Calculated properties

Q: What does PBEsol give for rock-salt NZr ((001)-plane biaxial strain: -2.25%, cell clamped out of plane)?
A: The lowest optical phonon at the zone centre (negative if imaginary) is 502.6 cm⁻¹, the resistivity from phonons at 300 K (in the basal plane) is 8.720 μΩ cm, the resistivity from phonons at 300 K (along c) is 11.08 μΩ cm, the electron-phonon coupling constant λ is 0.641 and the electrons' mean free path at 300 K is 7.103 nm.
Experimentally, unstrained NZr (Fm-3m) has an electron–phonon coupling constant of 0.6266 (by McMillan's formula). Experimentally, unstrained NZr (fcc, Fm-3m) has a resistivity of 21 μΩ cm. Experimentally, unstrained NZr (rock-salt, Fm-3m) has a resistivity of 13.6 μΩ cm (bulk, approximate).

Q: What does PBEsol give for GeSnC2 (P-4m2)?
A: The volume is 13.8 Å³ per atom.

Task: estimate the r2SCAN result for FGdO (P63/m).
Answer: density 6.24 g/cm³, energy above competing phases 185 meV/atom and cohesive energy 6.50 eV/atom
Experiment gives FGdO (phase not stated) a density of 7.67 g/cm³.

Task: estimate the LDA result for delafossite AlCuO2 (R-3m) (pressure: 4 GPa).
Answer: volume 9.4 Å³ per atom
As measured, AlCuO2 (R-3m) at ambient pressure has a volume of 10.04 Å³/atom (diffraction).

Task: estimate the r2SCAN+rVV10 result for BaBi2ClO4 (P4/mmm).
Answer: density 7.28 g/cm³, cohesive energy 4.17 eV/atom and states at Fermi level 0.48 per eV per atom

Q: What does PBEsol give for TiNiP8 (P-31c)?
A: The net moment is 0.00 μB per atom.

Task: estimate the r2SCAN result for NiAgCu2 (I4/mmm).
Answer: elastic constant C33 185.7 GPa, elastic constant C44 77.65 GPa, Drude plasma energy (mean over directions) 5.922 eV, Drude plasma energy (in the basal plane) 5.668 eV, Drude plasma energy (along c) 6.401 eV and resistivity times mean free path, ρλ (mean over directions) 9.401 10⁻¹⁶ Ω m²

Q: What does r2SCAN+U+rVV10 give for CrF5NaRb2 (I4/mmm)?
A: The density is 3.87 g/cm³.

Q: What does PBEsol on HSE06 bands + SOC give for zinc-blende BP (F-43m) (at 10 GPa)?
A: The electron mobility at 300 K (mean over directions) is 1260 cm²/(V s) and the hole mobility at 300 K (mean over directions) is 929.1 cm²/(V s).
In the lab, BP (sphalerite, low-temperature, F-43m) at ambient pressure shows a hole mobility of 70 cm²/(V s) (298 K). In the lab, BP (zincblende, F-43m) at ambient pressure shows an electron mobility of 40 cm²/(V s) (300 K, approximate).

Q: What does HSE06 give for KMn2SbSe (C2/m)?
A: The computed least direct gap is 1.60 eV.

Q: What does PW91 give for Al3Pt2 (P-3m1)?
A: The density of states within about 0.2 eV of the Fermi level is 0.178 states/eV per atom.

Task: estimate the HSE06 result for Cl3La2N (Ibam).
Answer: computed band gap 4.47 eV

Task: estimate the PBE result for rock-salt SSr.
Answer: volume 27.8 Å³ per atom
In experiments on it, the volume is 27.26 Å³/atom (diffraction).

Q: What does PBEsol give for CN2Ta2V (P3m1)?
A: The lowest optical phonon at the zone centre (negative if imaginary) is 121.6 cm⁻¹, the resistivity from phonons at 300 K (in the basal plane) is 16.59 μΩ cm, the resistivity from phonons at 300 K (along c) is 150.8 μΩ cm, the electron-phonon coupling constant λ is 0.307 and the electrons' mean free path at 300 K is 5.552 nm.

Q: What does PBEsol give for hexagonal GaInO3 (P63/mmc) (pressure: 3 GPa)?
A: The lowest optical phonon at the zone centre (negative if imaginary) is 83.92 cm⁻¹, the mean lattice thermal conductivity at 300 K is 24.01 W/(m K), the lattice thermal conductivity across the c axis at 300 K is 24.53 W/(m K), the lattice thermal conductivity along the c axis at 300 K is 22.97 W/(m K) and the mean lattice thermal conductivity at 300 K with a single isotope of each element is 24.12 W/(m K).

Task: estimate the r2SCAN result for PtScSn (Pnma).
Answer: net moment 0.00 μB per atom

Q: What does r2SCAN+rVV10 give for Hg2SbTe4Tl (R-3m)?
A: The density is 7.47 g/cm³, the energy above competing phases is 37 meV/atom and the cohesive energy is 2.25 eV/atom.

Task: estimate the PBE+D3(BJ) result for AlAs2B (P-4m2) (-1% equibiaxial strain in (001)) (remark: doubtful).
Answer: mean electron mass 0.45 electron masses

Task: estimate the r2SCAN+rVV10 result for BaNiO2 (Cmcm).
Answer: density 6.14 g/cm³, energy above competing phases -68 meV/atom and cohesive energy 5.32 eV/atom

Task: estimate the r2SCAN result for CNTh2 (R-3m).
Answer: net moment 0.00 μB per atom

Q: What does r2SCAN give for Zn2GaSbN4 (Pc)?
A: The net moment is 0.00 μB per atom.

Q: What does r2SCAN give for Be2DyIr3 (P6/mmm) (remark: 4f moments left out)?
A: The net moment is 0.00 μB per atom.

Q: What does r2SCAN+rVV10 give for LiS2Sb (C2/m)?
A: The net moment is 0.00 μB per atom.

Q: What does r2SCAN give for Ba3O3Si (Cmcm)?
A: The volume is 21.9 Å³ per atom.

Q: What does r2SCAN, of the electrons alone, at long wavelengths give for LiO3Sb (R3c)?
A: The refractive index is 1.979 and the birefringence is 0.042.

Q: What does TASK give for CdLiPS4 (I-4)?
A: The computed excess of the least direct gap over the band gap in TASK is 0.31 eV.

Task: estimate the PBE result for pyrite-type PtSb2 (Pa-3).
Answer: density of states within about 0.4 eV of the Fermi level 0.207 states/eV per atom

Task: estimate the r2SCAN result for CdCsLiSe2 (P42/mmc).
Answer: density 4.73 g/cm³ and cohesive energy 2.93 eV/atom

Q: What does r2SCAN give for Hf2(CN2)N2 (Immm)?
A: The density is 6.85 g/cm³, the energy above competing phases is -46 meV/atom and the cohesive energy is 6.94 eV/atom.

Q: What does r2SCAN give for GeNa3NiSr (P21/m)?
A: The energy of formation is -0.21 eV per atom.

Task: estimate the an optimally tuned hybrid (PBE-based) result for ordered TlHg0.5Zn0.5F3 (R-3).
Answer: tuned share of exact exchange at short range 61.2 % and spread of the Wannier function that it's tuned on 1.85 Å²

Task: estimate the a switching path (energies and Berry phases in r2SCAN+U) result for LiNbO3-type FeO3Sc.
Answer: ideal switching field 32.7 MV/cm